DFT results

Ga4P2AsSb (R3m, No. 160), (11-20) slab, 10.2 Å film by DFT-PBE => E_vac − E_VBM 4.84 eV
12R-FeBaO3 (R-3m, No. 166) by r²SCAN+U => maximum local moment m_max 3.67 Bohr magnetons, magnetisation μ_0M 0.45 T, absolute DOS spin polarization at E_F 100 %, energy advantage of parallel spin alignment over the best alternative arrangement -18 meV per magnetic atom; vs measured: FeBaO3 (cubic perovskite, Pm-3m): saturation moment per atom 0.7 μB (powder, in a saturating field, magnetisation)
NbTaN (P3m1, No. 156) by AM05 => calculated band gap 0.00 eV
VLaO4 (P2_1/c, No. 14), temperature: 300 by Boltzmann equation in PET-MAD, on a structure that the potential relaxed and DFT didn't => coherence fraction κ_C/κ_L at 300 K (MLIP, BTE) 22 %, τ_4ph⁻¹/τ_tot⁻¹ for heat-carrying phonons at T = 300 K (machine-learned potential, Boltzmann equation) 7 %, Λ_50 at 300 K (phonon BTE, MLIP) 7.1 nm
VZrC2 (P4/mmm, No. 123) by DFT-PBEsol => V/N 10.8 Å³ per atom
Ru2CaP2 (I4/mmm, No. 139) by r²SCAN+rVV10 => mass density 6.35 g cm⁻³, cohesive energy per atom 5.56 eV atom⁻¹, Fermi-level density of states 0.25 per eV per atom
rhombohedral Ni3Se2 (R32) by r²SCAN+rVV10 => mass density 7.57 g cm⁻³, formation energy ΔE_cp relative to the most competing phases -16 meV/atom, cohesive energy per atom 4.32 eV atom⁻¹, Fermi-level density of states 0.42 per eV per atom; vs measured: density 7.2 g/cm³ (rhombohedral, pycnometer)
SmS2 (P21/c) by r²SCAN+rVV10 => formation energy -2.07 eV atom⁻¹
ZnIr2Hf (Fm-3m, No. 225) by DFT-PBE => mass density 16.54 g cm⁻³, cohesive energy per atom 6.25 eV atom⁻¹, Fermi-level density of states 0.09 per eV per atom
ZnLi2O2 (P4_2/nmc, No. 137) by DFT-r2SCAN => V/N 9.6 Å³ per atom
hcp Mg (P63/mmc), at 0.5 GPa by DFT-PBEsol (remark: doubtful) => electronic DOS in a window of about ±0.2 eV centered on the Fermi energy 0.371 states/eV per atom
WTiY2O8 (I-4, No. 82) by r²SCANh => calculated smallest direct band-gap energy E_g,dir 4.49 eV, mass density 6.17 g cm⁻³, formation energy ΔE_cp relative to the most competing phases 1 meV/atom